Computed values

Task: estimate the a Pourbaix diagram (r2SCAN, with tabulated energies of ions and oxides) result for trigonal HgPt2Se3 in P-3m1.
Answer: proportion of atoms other than O and H forming aqueous or gaseous species at 0.8 V and pH 1 50 %, Pilling–Bedworth ratio for the O-containing solids formed at pH 1 and 0.8 V 0.0 and Gibbs free energy relative to the stable Pourbaix phases at 0.8 V and pH 1 0.05 eV per atom